First-principles data

PET-OMat-S+D3(BJ) (machine-learned potential) predicts that K2TiBr6 in I4/m (remark: without LO-TO splitting) has a highest zone-center phonon frequency of 246 cm-1.
r2SCAN+rVV10 gives tetragonal RbLiSe in P4/nmm, no. 129 (remark: without LO-TO splitting) a highest zone-center phonon frequency of 363 cm-1.
HSE06 hybrid DFT gives Cd2GeSiAs4 in I-4 (at 1.5 GPa) (remark: without LO-TO splitting) a highest zone-center phonon frequency of 396 cm-1.
r2SCAN meta-GGA predicts that orthorhombic BaCu2CoSe4 in Ama2, no. 40 (remark: without LO-TO splitting) has a highest zone-center phonon frequency of 275 cm-1.
Experiment gives unstrained BaO (Fm-3m) a highest zone-centre phonon of 146 cm⁻¹ (infrared TO mode). DFT (PBEsol) gives rock salt baria (+1.2% isotropic strain within the (001) plane) (remark: without LO-TO splitting) a highest zone-center phonon frequency of 114 cm-1.
r2SCAN meta-GGA gives SrHfF6 in P21/c (remark: without LO-TO splitting) a highest zone-center phonon frequency of 609 cm-1.
DFT (PBEsol) gives cubic Pd2P in Fm-3m, no. 225 (cell parameters taken from Cu2P) (remark: without LO-TO splitting) a highest zone-center phonon frequency of 372 cm-1.
PET-OMAD-S (machine-learned potential) gives orthorhombic In6P5As in Pmm2, no. 25 (remark: without LO-TO splitting) a highest zone-center phonon frequency of 333 cm-1.
MACE-MPA-0 (machine-learned potential) predicts that CaFe2O4-type strontium indium oxide (remark: without LO-TO splitting) has a highest zone-center phonon frequency of 563 cm-1.
r2SCAN+rVV10 predicts that NiBSe3 in C2/m (remark: without LO-TO splitting) has a highest zone-center phonon frequency of 887 cm-1.
As measured, unstrained Se (trigonal, P3121) has a highest zone-centre phonon of 233 cm⁻¹ (vibrational spectroscopy). r2SCAN+D3(BJ) gives trigonal Se (elemental selenium) in P3121, no. 152 (shear strain of +1.5% between the [11-20] and [0001] directions) (remark: without LO-TO splitting) a highest zone-center phonon frequency of 234 cm-1.
In the lab, LiNO3 (R-3c) shows a highest zone-centre phonon of 1385 cm⁻¹ (single crystal, polarized Raman spectroscopy). DFT (PBEsol) predicts that rhombohedral LiNO3 (lithium nitrate) in R-3c, no. 167 (remark: without LO-TO splitting) has a highest zone-center phonon frequency of 1385 cm-1.
BEEF-vdW predicts that hexagonal ordered Li3As0.5Sb0.5 in P-6m2, no. 187 (remark: without LO-TO splitting) has a highest zone-center phonon frequency of 455 cm-1.
PET-OMat-S (machine-learned potential) predicts that L12 ScRh3 (remark: without LO-TO splitting) has a highest zone-center phonon frequency of 239 cm-1.
SevenNet-0 (machine-learned potential) gives monoclinic Ag2HgGeS3Te in Cm, no. 8 (-1.5% isotropic strain within the (001) plane) (remark: without LO-TO splitting) a highest zone-center phonon frequency of 325 cm-1.
r2SCAN+U predicts that CaNiCoF6 in P42nm (remark: without LO-TO splitting) has a highest zone-center phonon frequency of 506 cm-1.
r2SCAN meta-GGA gives orthorhombic CdSO4 (anhydrous cadmium sulfate) in Cmcm, no. 63 (remark: without LO-TO splitting) a highest zone-center phonon frequency of 1232 cm-1.
r2SCAN meta-GGA gives tetragonal ordered Sr0.8Ca0.2F2 in I4/m, no. 87 (remark: without LO-TO splitting) a highest zone-center phonon frequency of 352 cm-1.
optPBE-vdW predicts that tetragonal Ni2AuCu3 in P4/mmm, no. 123 (remark: without LO-TO splitting) has a highest zone-center phonon frequency of 239 cm-1.
MACE-MPA-0 (machine-learned potential) predicts that orthorhombic Ti6CrMn5 in Cmmm, no. 65 (remark: without LO-TO splitting) has a highest zone-center phonon frequency of 265 cm-1.
r2SCAN+rVV10 gives monoclinic Sr5As2P6 in C2/m, no. 12 (remark: without LO-TO splitting) a highest zone-center phonon frequency of 434 cm-1.
PET-OMat-S (machine-learned potential) gives orthorhombic TiCo2NiAl2 in Amm2, no. 38 (remark: without LO-TO splitting) a highest zone-center phonon frequency of 341 cm-1.
r2SCAN meta-GGA predicts that hexagonal YCuAl in P-62m, no. 189 (remark: without LO-TO splitting) has a highest zone-center phonon frequency of 284 cm-1.
r2SCAN meta-GGA gives Ta4Fe2N in Fd-3m (remark: without LO-TO splitting) a highest zone-center phonon frequency of 585 cm-1.